[RPBE] GdFeO3 (Pnma): elastic stiffness coefficient c33 = 246 GPa, elastic stiffness coefficient c44 = 70.0 GPa, elastic stiffness coefficient c66 = 92.8 GPa
[GGA-PBEsol] hcp elemental gadolinium (P63/mmc): elastic stiffness coefficient c33 = 75.7 GPa, elastic stiffness coefficient c44 = 20.7 GPa, elastic stiffness coefficient c66 = 24.6 GPa [experiment: C33 = 71.9 GPa (hcp, single crystal, 298 K), C44 = 20.7 GPa (α, hcp, single crystal, 298 K, adiabatic)]
[HSE] Co1 Ta3 W2 (P4/mmm): elastic stiffness coefficient c33 = 429.4 GPa, elastic stiffness coefficient c44 = 58.57 GPa, Poisson's ratio (Voigt–Reuss–Hill average) = 0.356, polycrystalline longitudinal sound velocity = 4.599 km/s, S-wave velocity of the polycrystalline material = 2.176 km/s, θD from elastic constants = 289.7 K
[rev-vdW-DF2] S6 Ti1 Zr2 (P-31m): elastic stiffness coefficient c33 = 42.34 GPa, elastic stiffness coefficient c44 = 12.05 GPa, Poisson's ratio (Voigt–Reuss–Hill average) = 0.217
[r²SCAN] Fe6IrAl (R-3m): elastic stiffness coefficient c33 = 339.6 GPa, elastic stiffness coefficient c44 = 61.53 GPa, max. atomic spin moment ms = 3.009 μ_B, Poisson's ratio (Voigt–Reuss–Hill average) = 0.316, polycrystalline longitudinal sound velocity = 5.458 km/s, S-wave velocity of the polycrystalline material = 2.831 km/s
[GGA-PBEsol] Al3GaS3Se3 (R3): elastic stiffness coefficient c33 = 156.7 GPa, elastic stiffness coefficient c44 = 37.70 GPa, Poisson's ratio (Voigt–Reuss–Hill average) = 0.289, polycrystalline longitudinal sound velocity = 5.849 km/s, S-wave velocity of the polycrystalline material = 3.185 km/s, θD from elastic constants = 397.2 K
[GGA-PBEsol] La2 Zn2 Zr3 (R3m): elastic stiffness coefficient c33 = 102.7 GPa, elastic stiffness coefficient c44 = 24.80 GPa, Poisson's ratio (Voigt–Reuss–Hill average) = 0.303, polycrystalline longitudinal sound velocity = 3.946 km/s, S-wave velocity of the polycrystalline material = 2.099 km/s, θD from elastic constants = 243.3 K
[MS2] orthorhombic iron diselenide: elastic stiffness coefficient c33 = 232 GPa, elastic stiffness coefficient c44 = 74.0 GPa, elastic stiffness coefficient c66 = 118 GPa
[r²SCAN] Ru3InSiGe (I4/mmm): elastic stiffness coefficient c33 = 288.8 GPa, elastic stiffness coefficient c44 = 41.06 GPa, Poisson's ratio (Voigt–Reuss–Hill average) = 0.359, polycrystalline longitudinal sound velocity = 5.486 km/s, S-wave velocity of the polycrystalline material = 2.573 km/s, θD from elastic constants = 356.6 K
[r²SCAN] Ba1 Mg1 Pb1 (P4/nmm): elastic stiffness coefficient c33 = 46.90 GPa, elastic stiffness coefficient c44 = 18.00 GPa, Poisson's ratio (Voigt–Reuss–Hill average) = 0.222, polycrystalline longitudinal sound velocity = 3.127 km/s, S-wave velocity of the polycrystalline material = 1.870 km/s, θD from elastic constants = 189.8 K
[LDA] bcc elemental sodium: elastic stiffness coefficient c33 = 10.3 GPa, elastic stiffness coefficient c44 = 7.1 GPa, elastic stiffness coefficient c66 = 7.1 GPa [experiment: C44 = 4.19 GPa (single crystal, 299 K, low reliability)]
[GGA-PBE] kagome-staircase nickel orthovanadate: elastic stiffness coefficient c33 = 216 GPa, elastic stiffness coefficient c44 = 59.2 GPa, elastic stiffness coefficient c66 = 59.0 GPa
[r2SCANh] delafossite PdCrO2: elastic stiffness coefficient c33 = 576 GPa, elastic stiffness coefficient c44 = 49.6 GPa, elastic stiffness coefficient c66 = 83.2 GPa
[GGA-PBEsol] Al3 Au4 Ti1 (P4/mmm): elastic stiffness coefficient c33 = 191.8 GPa, elastic stiffness coefficient c44 = 41.84 GPa, Poisson's ratio (Voigt–Reuss–Hill average) = 0.393, polycrystalline longitudinal sound velocity = 4.036 km/s, S-wave velocity of the polycrystalline material = 1.694 km/s, θD from elastic constants = 226.2 K
[r2SCAN0] 2H-molybdenum(IV) selenide (P63/mmc): elastic stiffness coefficient c33 = 18.3 GPa, elastic stiffness coefficient c44 = 7.8 GPa, elastic stiffness coefficient c66 = 72.5 GPa [experiment: C33 = 54.9 GPa (femtosecond pump-probe), C44 = 18.8 GPa (single crystal, micro-Brillouin light scattering), C66 = 71 GPa (single crystal, micro-Brillouin light scattering)]
[PBE+D3] orthorhombic osmium diboride (Pmmn): elastic stiffness coefficient c33 = 802 GPa, elastic stiffness coefficient c44 = 216 GPa, elastic stiffness coefficient c66 = 202 GPa
[GGA-PBEsol] Ge1 Si1 Ta1 (P4/nmm): elastic stiffness coefficient c33 = 339.6 GPa, elastic stiffness coefficient c44 = 144.3 GPa, Poisson's ratio (Voigt–Reuss–Hill average) = 0.225, polycrystalline longitudinal sound velocity = 5.759 km/s, S-wave velocity of the polycrystalline material = 3.430 km/s, θD from elastic constants = 449.9 K
[GGA-PBEsol] Co1 Ge1 Pt1 Si3 (R3m): elastic stiffness coefficient c33 = 209.0 GPa, elastic stiffness coefficient c44 = 44.59 GPa, Poisson's ratio (Voigt–Reuss–Hill average) = 0.374, polycrystalline longitudinal sound velocity = 5.350 km/s, S-wave velocity of the polycrystalline material = 2.403 km/s, θD from elastic constants = 329.9 K
[r²SCAN] xenotime holmium(III) phosphate: elastic stiffness coefficient c33 = 392 GPa, elastic stiffness coefficient c44 = 81.4 GPa, elastic stiffness coefficient c66 = 19.9 GPa
[HSE06+D3] ErVO4 (I41/amd): elastic stiffness coefficient c33 = 350 GPa, elastic stiffness coefficient c44 = 52.9 GPa, elastic stiffness coefficient c66 = 20.3 GPa [experiment: C33 = 313 GPa (Brillouin scattering), C44 = 50.1 GPa (Brillouin scattering), C66 = 17.7 GPa (Brillouin scattering)]
[BLYP] rock-salt tin monotelluride: elastic stiffness coefficient c33 = 86.1 GPa, elastic stiffness coefficient c44 = 16.3 GPa, elastic stiffness coefficient c66 = 16.3 GPa [experiment: C44 = 9.69 GPa (298 K)]
[GGA-PBEsol] Mg2 Se3 Ta1 (P-3m1): elastic stiffness coefficient c33 = 129.1 GPa, elastic stiffness coefficient c44 = 56.37 GPa, Poisson's ratio (Voigt–Reuss–Hill average) = 0.276, polycrystalline longitudinal sound velocity = 4.568 km/s, S-wave velocity of the polycrystalline material = 2.543 km/s, θD from elastic constants = 315.7 K
[HSE03+SOC] KLu2NbO6 (R3): elastic stiffness coefficient c33 = 182.0 GPa, elastic stiffness coefficient c44 = 48.91 GPa, Poisson's ratio (Voigt–Reuss–Hill average) = 0.305, polycrystalline longitudinal sound velocity = 5.414 km/s, S-wave velocity of the polycrystalline material = 2.865 km/s, θD from elastic constants = 394.4 K
[PBE0] karrooite (MgTi2O5) (Cmcm): elastic stiffness coefficient c33 = 276 GPa, elastic stiffness coefficient c44 = 83.8 GPa, elastic stiffness coefficient c66 = 57.6 GPa
[RPBE] huntite-type gadolinium ferroborate: elastic stiffness coefficient c33 = 175 GPa, elastic stiffness coefficient c44 = 37.2 GPa, elastic stiffness coefficient c66 = 57.7 GPa
[BLYP] hcp Ru (P63/mmc): elastic stiffness coefficient c33 = 545 GPa, elastic stiffness coefficient c44 = 156 GPa, elastic stiffness coefficient c66 = 161 GPa [experiment: C33 = 624.2 GPa (hcp, single crystal, 298 K), C44 = 180.6 GPa (hcp), C66 = 187.4 GPa (hexagonal, single crystal, 298 K)]
[HSE] H2 Hf1 Se1 (R3m): elastic stiffness coefficient c33 = 245.7 GPa, elastic stiffness coefficient c44 = 57.93 GPa, Poisson's ratio (Voigt–Reuss–Hill average) = 0.223, polycrystalline longitudinal sound velocity = 4.889 km/s, S-wave velocity of the polycrystalline material = 2.919 km/s, θD from elastic constants = 421.0 K
[MS2] rock-salt ZrC (Fm-3m): elastic stiffness coefficient c33 = 494 GPa, elastic stiffness coefficient c44 = 161 GPa, elastic stiffness coefficient c66 = 161 GPa [experiment: C44 = 159.3 GPa (rock salt, single crystal)]
[rev-vdW-DF2] hcp yttrium (P63/mmc): elastic stiffness coefficient c33 = 85.9 GPa, elastic stiffness coefficient c44 = 25.0 GPa [experiment: C33 = 76.9 GPa, C44 = 24.31 GPa (hcp, single crystal, 300 K, adiabatic)]
[HSE] CuCd2AlTe4 (I-42m): elastic stiffness coefficient c33 = 60.36 GPa, elastic stiffness coefficient c44 = 25.42 GPa, Poisson's ratio (Voigt–Reuss–Hill average) = 0.314, polycrystalline longitudinal sound velocity = 3.560 km/s, S-wave velocity of the polycrystalline material = 1.855 km/s, θD from elastic constants = 196.0 K
[GGA-PBEsol] Al6 Au1 Ba1 (P4/mmm): elastic stiffness coefficient c33 = 126.3 GPa, elastic stiffness coefficient c44 = 43.13 GPa, Poisson's ratio (Voigt–Reuss–Hill average) = 0.270, polycrystalline longitudinal sound velocity = 5.050 km/s, S-wave velocity of the polycrystalline material = 2.836 km/s, θD from elastic constants = 341.7 K
[GGA-PBEsol] Hf2MnRh (P4/mmm): elastic stiffness coefficient c33 = 338.6 GPa, elastic stiffness coefficient c44 = 65.32 GPa, Poisson's ratio (Voigt–Reuss–Hill average) = 0.318, polycrystalline longitudinal sound velocity = 4.725 km/s, S-wave velocity of the polycrystalline material = 2.443 km/s, θD from elastic constants = 324.0 K